DFT results

r²SCAN+rVV10 predicts that At2Sn2Te (R-3m, no. 166) (at 300 K) has a lattice heat conductivity of 0.97 W/mK, a k_L (no isotope scattering) of 0.98 W/mK, a κ_lat (grain size 100 nm) of 0.79 W/mK, a lattice heat diffusivity of 0.91 mm²/s, a C_V per unit volume of 1.07 MJ/(m³ K) and a specific-heat-weighted anharmonic phonon linewidth in percent of frequency of 6.0. DFT-r2SCAN predicts that ErMo4Na5O16 (I4_1/a, no. 88) (at 300 K) has a κ_ph ∥ a of 1.5 W/mK, a κ_lat (b axis) of 1.5 W/mK and a lattice thermal conductivity along the c axis of 1.4 W/mK. DFT-r2SCAN predicts that Cu4S4Ti (I-42m, no. 121) (at 300 K) has a lattice heat conductivity of 3.6 W/mK, a k_L (no isotope scattering) of 3.7 W/mK, a κ_lat (grain size 100 nm) of 2.0 W/mK, a lattice heat diffusivity of 1.7 mm²/s, a C_V per unit volume of 2.18 MJ/(m³ K) and a specific-heat-weighted anharmonic phonon linewidth in percent of frequency of 3.2. DFT-r2SCAN predicts that MgMn5Se6 (C2/m, no. 12) (at 300 K) has a κ_ph ∥ a of 3.5 W/mK, a κ_lat (b axis) of 2.9 W/mK and a lattice thermal conductivity along the c axis of 3.4 W/mK. DFT-r2SCAN gives CrNdS3 (Pnma, no. 62) (at 300 K) a lattice heat conductivity of 4.9 W/mK, a k_L (no isotope scattering) of 5.0 W/mK, a κ_lat (grain size 100 nm) of 3.3 W/mK, a lattice heat diffusivity of 2.5 mm²/s, a C_V per unit volume of 1.95 MJ/(m³ K) and a specific-heat-weighted anharmonic phonon linewidth in percent of frequency of 1.0. r²SCAN+rVV10 predicts that Ca6N2Te3 (R-3c, no. 167) (at 600 K) has a lattice heat conductivity of 1.4 W/mK, a k_L (no isotope scattering) of 1.4 W/mK, a κ_lat (grain size 100 nm) of 1.2 W/mK, a lattice heat diffusivity of 0.85 mm²/s, a C_V per unit volume of 1.65 MJ/(m³ K) and a specific-heat-weighted anharmonic phonon linewidth in percent of frequency of 6.3. r²SCAN+U predicts that ErFeO3 orthoferrite (at 600 K) has a κ_ph ∥ a of 2.8 W/mK, a κ_lat (b axis) of 2.5 W/mK and a lattice thermal conductivity along the c axis of 2.8 W/mK. DFT-r2SCAN predicts that BeCN2 (I-4m2) (at 300 K) has a κ_ph ∥ a of 63 W/mK, a κ_lat (b axis) of 63 W/mK and a lattice thermal conductivity along the c axis of 50 W/mK. DFT-r2SCAN predicts that FLuS (R-3m, no. 166) (at 300 K) has a κ_ph ∥ a of 5.6 W/mK, a κ_lat (b axis) of 5.6 W/mK and a lattice thermal conductivity along the c axis of 6.0 W/mK. DFT-r2SCAN predicts that orthorhombic MnS4Sb2 (at 300 K) has a κ_ph ∥ a of 0.82 W/mK, a κ_lat (b axis) of 2.6 W/mK and a lattice thermal conductivity along the c axis of 0.71 W/mK. r²SCAN+rVV10 gives In2SiTe (I-42d, no. 122) (at 300 K) a lattice heat conductivity of 6.1 W/mK, a k_L (no isotope scattering) of 6.2 W/mK, a κ_lat (grain size 100 nm) of 3.1 W/mK, a lattice heat diffusivity of 5.0 mm²/s, a C_V per unit volume of 1.23 MJ/(m³ K) and a specific-heat-weighted anharmonic phonon linewidth in percent of frequency of 0.76. DFT-r2SCAN predicts that Ba2CuO2Se (P4/mmm, no. 123) (at 300 K) has a κ_ph ∥ a of 4.9 W/mK, a κ_lat (b axis) of 4.9 W/mK and a lattice thermal conductivity along the c axis of 2.6 W/mK. DFT-r2SCAN gives O10Sn3Ti2 (Cmm2, no. 35) (at 600 K) a κ_ph ∥ a of 3.2 W/mK, a κ_lat (b axis) of 3.1 W/mK and a lattice thermal conductivity along the c axis of 3.2 W/mK. r²SCAN+U predicts that CrO4Ta (I4_1md, no. 109) (at 600 K) has a lattice heat conductivity of 7.0 W/mK, a k_L (no isotope scattering) of 7.0 W/mK, a κ_lat (grain size 100 nm) of 4.7 W/mK, a lattice heat diffusivity of 2.0 mm²/s, a C_V per unit volume of 3.48 MJ/(m³ K) and a specific-heat-weighted anharmonic phonon linewidth in percent of frequency of 2.9. r²SCAN+U predicts that F5MgMn (P-1, no. 2) (at 300 K) has a lattice heat conductivity of 3.3 W/mK, a k_L (no isotope scattering) of 3.3 W/mK, a κ_lat (grain size 100 nm) of 2.9 W/mK, a lattice heat diffusivity of 1.2 mm²/s, a C_V per unit volume of 2.74 MJ/(m³ K) and a specific-heat-weighted anharmonic phonon linewidth in percent of frequency of 4.1. DFT-r2SCAN gives trirutile MgO6Sb2 (at 300 K) a lattice heat conductivity of 29 W/mK, a k_L (no isotope scattering) of 30 W/mK, a κ_lat (grain size 100 nm) of 14 W/mK, a lattice heat diffusivity of 11 mm²/s, a C_V per unit volume of 2.63 MJ/(m³ K) and a specific-heat-weighted anharmonic phonon linewidth in percent of frequency of 0.71. DFT-r2SCAN gives ordered Sr0.5Ca0.5TiGeO5 (P2_1, no. 4) (at 300 K) a lattice heat conductivity of 3.3 W/mK, a k_L (no isotope scattering) of 3.3 W/mK, a κ_lat (grain size 100 nm) of 2.7 W/mK, a lattice heat diffusivity of 1.3 mm²/s, a C_V per unit volume of 2.50 MJ/(m³ K) and a specific-heat-weighted anharmonic phonon linewidth in percent of frequency of 2.8. r²SCAN+rVV10 gives CsGdMnSe3 (Cmcm, no. 63) (at 600 K) a κ_ph ∥ a of 1.1 W/mK, a κ_lat (b axis) of 0.34 W/mK and a lattice thermal conductivity along the c axis of 0.71 W/mK. DFT-r2SCAN predicts that Dy3CuSiS7 (P63) (at 600 K) has a κ_ph ∥ a of 1.1 W/mK, a κ_lat (b axis) of 1.1 W/mK and a lattice thermal conductivity along the c axis of 1.3 W/mK. DFT-r2SCAN gives BiO8P2Y (I-4m2, no. 119) (at 600 K) a κ_ph ∥ a of 3.1 W/mK, a κ_lat (b axis) of 3.1 W/mK and a lattice thermal conductivity along the c axis of 4.8 W/mK. r²SCAN+rVV10 gives Au2BaS4Si (I222, no. 23) (at 300 K) a lattice heat conductivity of 1.6 W/mK, a k_L (no isotope scattering) of 1.6 W/mK, a κ_lat (grain size 100 nm) of 1.2 W/mK, a lattice heat diffusivity of 1.0 mm²/s, a C_V per unit volume of 1.54 MJ/(m³ K) and a specific-heat-weighted anharmonic phonon linewidth in percent of frequency of 2.7. r²SCAN+U predicts that Al2FeO4 (I4_1/amd, no. 141) (at 300 K) has a lattice heat conductivity of 15 W/mK, a k_L (no isotope scattering) of 15 W/mK, a κ_lat (grain size 100 nm) of 9.0 W/mK, a lattice heat diffusivity of 5.0 mm²/s, a C_V per unit volume of 2.96 MJ/(m³ K) and a specific-heat-weighted anharmonic phonon linewidth in percent of frequency of 1.3. r²SCAN+U gives CrF6Pd (P-1, no. 2) (at 600 K) a κ_ph ∥ a of 4.5 W/mK, a κ_lat (b axis) of 3.8 W/mK and a lattice thermal conductivity along the c axis of 5.6 W/mK. In the lab, ZnWO4 (P2/c) shows a thermal conductivity of 4.76 W/(m K) (along a, 300 K, steady-state longitudinal heat flow) and a thermal conductivity of 4.54 W/(m K) (along c, 300 K, steady-state longitudinal heat flow). DFT-r2SCAN predicts that ZnWO4 (P2/c) (at 300 K) has a κ_ph ∥ a of 4.2 W/mK, a κ_lat (b axis) of 2.6 W/mK and a lattice thermal conductivity along the c axis of 6.3 W/mK. DFT-r2SCAN gives Ca2La3O14Sb3 (R-3m, no. 166) (at 600 K) a lattice heat conductivity of 1.8 W/mK, a k_L (no isotope scattering) of 1.8 W/mK, a κ_lat (grain size 100 nm) of 1.6 W/mK, a lattice heat diffusivity of 0.65 mm²/s, a C_V per unit volume of 2.79 MJ/(m³ K) and a specific-heat-weighted anharmonic phonon linewidth in percent of frequency of 7.0. r²SCAN+rVV10 predicts that CrGa2S4 (P-1, no. 2) (at 600 K) has a κ_ph ∥ a of 6.6 W/mK, a κ_lat (b axis) of 5.3 W/mK and a lattice thermal conductivity along the c axis of 1.0 W/mK. DFT-r2SCAN predicts that Ca2O8Pd3 (R-3m, no. 166) (at 300 K) has a lattice heat conductivity of 27 W/mK, a k_L (no isotope scattering) of 28 W/mK, a κ_lat (grain size 100 nm) of 13 W/mK, a lattice heat diffusivity of 11 mm²/s, a C_V per unit volume of 2.40 MJ/(m³ K) and a specific-heat-weighted anharmonic phonon linewidth in percent of frequency of 0.56. DFT-r2SCAN predicts that AuInS2 (R-3m, no. 166) (at 600 K) has a lattice heat conductivity of 4.6 W/mK, a k_L (no isotope scattering) of 4.6 W/mK, a κ_lat (grain size 100 nm) of 3.0 W/mK, a lattice heat diffusivity of 2.7 mm²/s, a C_V per unit volume of 1.70 MJ/(m³ K) and a specific-heat-weighted anharmonic phonon linewidth in percent of frequency of 3.7. DFT-r2SCAN gives Cr5CsSe8 (C2/m, no. 12) (at 600 K) a lattice heat conductivity of 1.7 W/mK, a k_L (no isotope scattering) of 1.7 W/mK, a κ_lat (grain size 100 nm) of 1.4 W/mK, a lattice heat diffusivity of 0.95 mm²/s, a C_V per unit volume of 1.82 MJ/(m³ K) and a specific-heat-weighted anharmonic phonon linewidth in percent of frequency of 2.7. DFT-r2SCAN predicts that Ho2Si2O7 (Pnma) (at 600 K) has a lattice heat conductivity of 2.9 W/mK, a k_L (no isotope scattering) of 2.9 W/mK, a κ_lat (grain size 100 nm) of 2.2 W/mK, a lattice heat diffusivity of 1.0 mm²/s, a C_V per unit volume of 2.92 MJ/(m³ K) and a specific-heat-weighted anharmonic phonon linewidth in percent of frequency of 3.6. In experiments on Ca2GeO4 (cunyite, Pnma), the thermal conductivity is 0.03 W/(cm K) (298 K, Cr4+-doped laser crystal). DFT-r2SCAN predicts that Ca2GeO4 (Fddd, no. 70) (at 300 K) has a κ_ph ∥ a of 6.0 W/mK, a κ_lat (b axis) of 7.6 W/mK and a lattice thermal conductivity along the c axis of 8.0 W/mK.